crystal, space group, system, observed, theory, remark, result
rhombohedral Cu3Pt2Lu, R3m, -, -, DFT-r2SCAN, -, 5d orbital population per Lu atom (occupied states) 2.3; occupied Lu 5d band centre relative to E_F -3.43 eV; 4f orbital population per Lu atom (occupied states) 14; occupied Lu 4f band centre relative to E_F -4.66 eV; 5d orbital population per Pt atom (occupied states) 9.1; occupied Pt 5d band centre relative to E_F -3.19 eV
monoclinic CuFrCl3, C2/c, -, -, r²SCAN+rVV10, -, hole mass along an axis tilted 23° from [10−1] 2.4 mₑ; hole mass along an axis tilted 12° from [101] 10 mₑ
tetragonal SnPt4Ca2Si3, P-4m2, -, -, DFT-r2SCAN, -, real permittivity ε′ at 633 nm -10; imaginary part of the dielectric constant at a wavelength of 633 nm 16
Na4OI2(001)/YCuS2(100) heterojunction, -, -, -, r²SCAN+rVV10 with HSE06 band edges, -, barrier height for holes going from the film to the substrate 0.294 eV; barrier height for electrons going from the substrate to the film 1.37 eV
monoclinic Mo4Bi3AlN12, C2, -, -, B3PW91, -, calculated energy gap 1.9 eV
rhombohedral Cu2MgBa, R-3m, -, -, HSE12s, -, calculated energy gap 0.0 eV
CaF2, Fm-3m, "(311) surface, 11.4 Å film", "CaF2 (Fm-3m): surface ionisation energy 11.96 eV (printed as work function, counted from valence band top)", r²SCAN+D4, -, surface ionization energy 7.6 eV
weberite-type TaY3O7, C2221, -, -, DFT-r2SCAN, -, highest infrared-active longitudinal optical mode frequency 894 cm-1
cubic Cr4ZnCu3O12, Im-3, -, -, r²SCAN+U, -, 3d orbital population per Cu atom (occupied states) 9.1; occupied Cu 3d band centre relative to E_F -4.15 eV; 3d orbital population per Zn atom (occupied states) 10; occupied Zn 3d band centre relative to E_F -6.37 eV; 3d orbital population per Cr atom (occupied states) 4.0; occupied Cr 3d band centre relative to E_F -2.82 eV
a-Zr0.7Nb0.3O2.15 gate dielectric on SiGe3, -, -, -, DFT-r2SCAN, a learned potential made the glass; this method failed its lab check, insulator density 4.840 g/cm3; electronic contribution to the insulator's dielectric constant 4.393
LaMgSn, P4/nmm, -, -, DFT-r2SCAN, -, formation energy from the elements -0.7 eV/atom
tetragonal Be4BaLi2O6, P4/ncc, T/K = 600, -, DFT-r2SCAN, -, phonon frequency below which 50% of the heat is carried 73 cm-1; phonon frequency below which 90% of the heat is carried 441 cm-1
tetragonal Sn2AlAgBa, I-4m2, -, -, DFT-r2SCAN, -, calculated energy gap 0.0 eV
WO3, P3, -, "WO3 (P21/c): formation enthalpy -842.9 kJ/mol, or -2.184 eV/atom", DFT-r2SCAN, -, formation energy from the elements -2.3 eV/atom
tetragonal Zn2Cd3SeTe4, I-4m2, -, -, SG4, -, elastic Debye temperature θ_D 180.1 K
hexagonal OsNa2O4, P-62m, -, -, DFT-HSE06, -, calculated E_g (direct) 1.92 eV; calculated E_g^SOC 1.80 eV; calculated SOC-corrected minimum direct gap 1.87 eV
tetragonal Ru4FeV5, P4/mmm, -, -, DFT-r2SCAN, -, V 3d contribution to N(E_F) in states per eV per V atom 1.45; Fe 3d contribution to N(E_F) in states per eV per Fe atom 0.72; Ru 4d contribution to N(E_F) in states per eV per Ru atom 0.55
monoclinic GaCoLa4, C2/c, -, -, DFT-r2SCAN, -, magnetic moment per atom 0.1 Bohr magnetons per atom
"a-SiO2/largely crystalline HfO2 with a dipole layer of mixed oxide, 75% Sr plus 25% Sn", -, -, -, DFT-r2SCAN, a learned potential made the glass, threshold voltage shift -0.890 V; thickness added by the inserted layer 2.574 Å; ΔE per cation vs. crystalline oxide -0.714 eV
cubic Mg4P6N12Te, I-43m, -, -, DFT-r2SCAN, signs depend on the cell's orientation, ionic contribution to the Pockels coefficient r41 -0.06 pm/V
C14H8Hg2I4S6, P-1, "+2.25% biaxial strain in the (001) plane, other dimensions held", -, optB88-vdW, -, calculated lowest direct bandgap 1.970 eV
Ti3TaMn4, Pmmm, -, -, DFT-r2SCAN, -, DOS near E_F (about ±0.4 eV) 1.095 states/eV per atom
orthorhombic Ni5PdFe6, Cmmm, "(010) face, slab thickness = 10.6 Å", -, DFT-HSE06, "doubtful: the run may have ended in a false, metastable or unconverged electronic or spin state", spin polarization near the Fermi level -47.65 %; largest single-site spin moment (m_max) 3.367 Bohr magnetons
rhombohedral ThLaAs2, R-3m, -, -, r²SCAN+rVV10, -, crystal density 7.71 g/cm3; signed distance to the hull of all other phases (positive above) -4 meV atom⁻¹; cohesion energy 5.90 eV/atom; total DOS at the Fermi energy 0.40 per eV per atom
1T-VS2, P-3m1, +3.38% shear strain between [11-20] and [0001], "unstrained VS2 (P-3m1): highest zone-centre phonon 390 cm⁻¹ (powder, 5 K, far-infrared absorption in a CsI pellet)", DFT (LDA), without LO-TO splitting, highest phonon wavenumber at q = 0 (without LO–TO splitting) 458 cm-1
V3GaN, Pm-3m, -, -, DFT-r2SCAN, -, imaginary dielectric function ε_2 (interband only) at 0.5 eV 73; imaginary dielectric function ε_2 (interband only) at 0.75 eV 42; imaginary dielectric function ε_2 (interband only) at 1 eV 37; imaginary dielectric function ε_2 (interband only) at 1.25 eV 22; imaginary dielectric function ε_2 (interband only) at 1.5 eV 17; imaginary dielectric function ε_2 (interband only) at 2 eV 21
hexagonal GaSi3N5, P63/m, -, -, DFT-r2SCAN, -, formation energy from the elements -1.0 eV/atom
ZrO2, P42/nmc, "+2% uniaxial strain along [001], other dimensions held", "ZrO2 (tetragonal, P42/nmc): refractive index 2.05 (film, visible region, approximate)", HSE06+BSE, -, binding energy E_b of the lowest-energy direct exciton 0.382 eV; energy of the first bright exciton 5.459 eV; n_BSE(589 nm) 2.331
monoclinic LaPO4, -, electrons, -, r²SCAN + spin-orbit coupling, "The electrons are so heavy that they may hop rather than move in bands, which the calculation assumes", 600 K Seebeck coefficient when doped to 1e+18 carriers per cubic centimeter -893 uV/K; 600 K Seebeck coefficient when doped to 1e+19 carriers per cubic centimeter -695 uV/K; 600 K Seebeck coefficient when doped to 1e+20 carriers per cubic centimeter -496 uV/K; 600 K Seebeck coefficient when doped to 1e+21 carriers per cubic centimeter -297 uV/K
TiMo3S4Se4, P3m1, -, -, optB88-vdW, doubtful: it includes the strain energy of another functional's geometry, formation energy from the elements -1.0 eV/atom
tetragonal AlMgSr2, P4/mmm, -, -, DFT-r2SCAN, -, abs(C_Q) for Mg 1.28 MHz; highest pure quadrupole resonance frequency of magnesium 0.384 MHz; electric field gradient V_zz at Al -0.94 ×10²¹ V/m²; EFG asymmetry parameter η at the Al site 0.00; abs(C_Q) for Al 3.34 MHz; highest pure quadrupole resonance frequency of aluminum 1.00 MHz
Sr3CaRhO6, R-3c, -, -, DFT-r2SCAN, -, shear modulus μ 62.1 GPa; E 157 GPa; Poisson's ratio ν 0.27; crystal density 5.35 g/cm3; bulk modulus B 112 GPa; universal anisotropy 0.17